DFT results

formula  symmetry  system  theory  remark  result  experimental value
film of Au(100) on LaSF(001)  -  -  r2SCAN+rVV10  -  smallest cross-interface atomic separation 2.49 Å; interface dipole potential 0.48 eV  -
Nb4GeB2P  P-6m2  -  r2SCAN  -  ħω_p (intraband, unscreened) 3.62 eV; minimum unscreened plasma energy over polarizations 2.83 eV; lowest plasmon energy ħω_pl 20.70 eV; solar absorptance αs (opaque) 48 %; luminous transmittance of a 10 nm thick film 24 %; hyperbolic bandwidth 0.00 eV  -
La₃NiGa₃Ge₂  P6̄2m  -  r2SCAN  -  free-carrier plasma frequency 2.89 eV; root-mean-square Fermi velocity 3.80 ×10⁵ m/s; bulk resistivity × electron mean free path 23.7 ×10⁻¹⁶ Ω m²; smallest principal plasma frequency 2.85 eV; highest plasma frequency ωp in any direction 2.97 eV; ρλ along the most favorable axis 20.9 ×10⁻¹⁶ Ω m²  -
rhombohedral BaTiO3  R3m  -  r2SCAN+rVV10  -  incompressibility 125 GPa  bulk modulus = 124 GPa (rhombohedral perovskite, 175 K, high-pressure neutron powder diffraction)
Ba3Sb2O6  P-1  holes  r2SCAN + spin-orbit coupling  The holes are so heavy that they may hop rather than move in bands, which the calculation assumes  Seebeck coefficient α for a doping density of 1e+18/cm³ at 600 K 696 μV K⁻¹; Seebeck coefficient α for a doping density of 1e+19/cm³ at 600 K 497 μV K⁻¹; Seebeck coefficient α for a doping density of 1e+20/cm³ at 600 K 297 μV K⁻¹; Seebeck coefficient α for a doping density of 1e+21/cm³ at 600 K 79 μV K⁻¹  -
Ir₂HfGa  I4/mmm  -  r2SCAN  -  5d-projected local density of states at the Fermi level per eV per iridium atom 0.19; 5d-projected local density of states at the Fermi level per eV per hafnium atom 0.20; 4s-projected local density of states at the Fermi level per eV per gallium atom 0.024; 4p-projected local density of states at the Fermi level per eV per gallium atom 0.13  -
ScZr₂AlN  P4/mmm  -  r2SCAN  metallic, and in good metals electrons carry most of the heat  K/G 2.61; P-wave velocity VP 6.42 km s⁻¹; transverse elastic wave velocity vt 3.23 km s⁻¹; average acoustic velocity 3.62 km s⁻¹; T_Debye 416 K; κph,min 1.1 W/(m·K)  -
Hf₂Pt₂GaSb  I4̄2d  -  r2SCAN  -  energy above the ground-state hull 0.0 meV atom⁻¹; cohesive energy 5.99 eV atom⁻¹; ρ_calc 12.73 g/cm3; formation enthalpy with spin-orbit coupling -1.076 eV atom⁻¹  -
diamond cubic Si  Fd-3m  Au on Si's site next to interstitial Si  HSE06  Au_Si–Si_i(+1) has rearranged away from the named sites; Au_Si–Si_i(0) has rearranged away from the named sites  metastable (0/+1) defect level above the top of the valence band 0.95 eV; metastable (0/+1) defect level below the bottom of the conduction band 0.19 eV  -
Cu₃TaS₄ (copper tantalum sulfide)  Pmn2₁  -  r2SCAN  -  number of 3d electrons per copper atom in filled states 9.7; band center ε_3d − E_VBM of occupied Cu states -2.06 eV; number of 5d electrons per tantalum atom in filled states 3.6; number of 3p electrons per sulfur atom in filled states 4.8; band center ε_3p − E_VBM of occupied S states -4.25 eV  -
NiRh₅Pt₄  P4/mmm  -  r2SCAN  -  spontaneous magnetization 0.076 T; spin polarization ratio at the Fermi level -8 %  -
Bi4Cu3V2O14  P-1  -  r2SCAN  -  magnetic moment 0.00 μB per atom  -
hexagonal europium hydroxide  -  -  r2SCAN  -  E_f -1.83 eV atom⁻¹  formation enthalpy = -1332 kJ/mol (298 K)
KZnP  P6₃/mmc  -  r2SCAN  -  Fröhlich polaron coupling constant for holes 0.842; binding energy E_pol of a hole polaron 25 meV; effective longitudinal optical phonon frequency 30 meV  -
CaZnOS (calcium zinc oxysulfide)  P6₃mc  nitrogen substitutional on sulfur, growth conditions giving the lowest defect formation energy  r2SCAN with HSE06 band edges  -  energy of defect formation with the Fermi level at the gap centre 1.73 eV  -
C8H7CuO2S  Pc  electrons  r2SCAN + spin-orbit coupling  The undoped crystal's own electrons and holes change the coefficient by 10 μV/K or more up to 10¹⁸ per cm³ at 900 K, and the second set's often at heavier doping and lower temperature too. Those values hang on the gap, and on giving electrons and holes the same relaxation time. r2SCAN usually makes a gap too narrow. HSE06 gives these bands a gap of 2.22 eV  Seebeck coefficient α for a doping density of 1e+18/cm³ at 300 K -505 μV K⁻¹; Seebeck coefficient α for a doping density of 1e+19/cm³ at 300 K -307 μV K⁻¹; Seebeck coefficient α for a doping density of 1e+20/cm³ at 300 K -116 μV K⁻¹; Seebeck coefficient α for a doping density of 1e+21/cm³ at 300 K -40 μV K⁻¹  -
Zr₅Pb₃Sb  P6₃/mcm  -  r2SCAN  -  modulus of rigidity (G) 62.6 GPa; Young's modulus of elasticity 157 GPa; Poisson's ratio 0.25; ρ_calc 9.57 g/cm3; inverse volume compressibility 105 GPa; A^U 0.04  -
FePd₂O₆  P3̄1m  -  r2SCAN+rVV10  -  modulus of rigidity (G) 43.8 GPa; Young's modulus of elasticity 110 GPa; Poisson's ratio 0.26; ρ_calc 6.07 g/cm3; inverse volume compressibility 44.8 GPa; A^U 8.1  -
PrYNBr3  C2/m  -  r2SCAN+rVV10  -  hole effective mass along the b axis 0.83 m0  -
CuAu-type copper indium sulfide  -  p-type conduction  r2SCAN + spin-orbit coupling  The undoped crystal's own electrons and holes change the coefficient by 10 μV/K or more up to 10¹⁹ per cm³ at 600 K and up to 10²⁰ at 900 K, and the second set's often at heavier doping and lower temperature too. Those values, of which some even have their sign reversed, hang on the gap, and on giving electrons and holes the same relaxation time. r2SCAN usually makes a gap too narrow. HSE06 gives these bands a gap of 1.12 eV  Seebeck coefficient α for a doping density of 1e+18/cm³ at 300 K 587 μV K⁻¹; Seebeck coefficient α for a doping density of 1e+19/cm³ at 300 K 397 μV K⁻¹; Seebeck coefficient α for a doping density of 1e+20/cm³ at 300 K 218 μV K⁻¹; Seebeck coefficient α for a doping density of 1e+21/cm³ at 300 K 76 μV K⁻¹  -
C₁₀H₆Br₂Cl₄CuN₂  C2/c  -  r2SCAN+rVV10 shifted to the HSE06 gap  -  refractive index for 589 nm light polarised at an angle of 14° to the a-axis 1.74; real part of the refractive index for E ∥ b at 589 nm 1.89; refractive index at 589 nm at 16° to the c axis 1.93  -
amorphous Si₀.₄₇C₀.₃N₀.₁₇H₀.₀₆ (mass density 2.497 g cm⁻³)  -  -  r2SCAN+rVV10  a learned potential made the glass  Young's modulus of elasticity 199.087 GPa; mean bond length ⟨d⟩ 1.899 Å; ΔE_form -0.142 eV atom⁻¹; P -9.580 GPa  -
C3H9ClSi  P21/m  +1.8% shear strain between [001] and [010]  LDA  -  calculated Eg^dir 5.490 eV  -
AgLa₂C₃O₉F  P6̄m2  -  r2SCAN  doubtful: two programs disagree under PBEsol  average electron effective mass 0.82 m0  -
Pb₃SnSe₂Te₂  R3m  neutral tellurium antisite on the selenium site (next to 6 Pb), 32-atom supercell, referenced to the pure elements  LDA  -  energy of formation 0.44 eV  -
Ba2TeSe  P4/mmm  -  r2SCAN+rVV10  -  average electron effective mass 0.40 m0  -
FeB (iron monoboride)  P6̄m2  +0.75% strain applied along the [11̄00] axis  HSE06  -  V/N 7.9 Å³/atom  unstrained FeB (Pnma): volume = 8.23 Å³/atom (300 K, diffraction)
Ba₃PdO₄  Cmcm  -  HSE06  -  calculated Eg 2.02 eV  -
Y₃RhAl₃Sn₂  P6̄2m  -  MACE-MPA-0 (machine-learned potential)  -  V/N 22.0 Å³/atom  -
ScZr2Zn  Cm  -  r2SCAN  -  E_f -0.12 eV atom⁻¹  -
SrMgZn2Ga  I4mm  -  r2SCAN  -  free-carrier plasma frequency 5.42 eV; root-mean-square Fermi velocity 7.35 ×10⁵ m/s; bulk resistivity × electron mean free path 13.1 ×10⁻¹⁶ Ω m²; smallest principal plasma frequency 5.38 eV; highest plasma frequency ωp in any direction 5.51 eV; ρλ along the most favorable axis 12.7 ×10⁻¹⁶ Ω m²  -
L11 CoPt  R3̄m  -  r2SCAN  -  highest magnetic moment on any atom 2.09 μ_B; spontaneous magnetization 0.97 T; abs(P(EF)) 62 %; magnetic energy difference ΔE = E_other − EFM (lowest-energy other order) 112 meV per magnetic atom  CoPt (L1_0, P4/mmm): saturation magnetisation = 1.01 T; CoPt (P4/mmm): ordered moment = 1.7 μB (for Co, on a powder)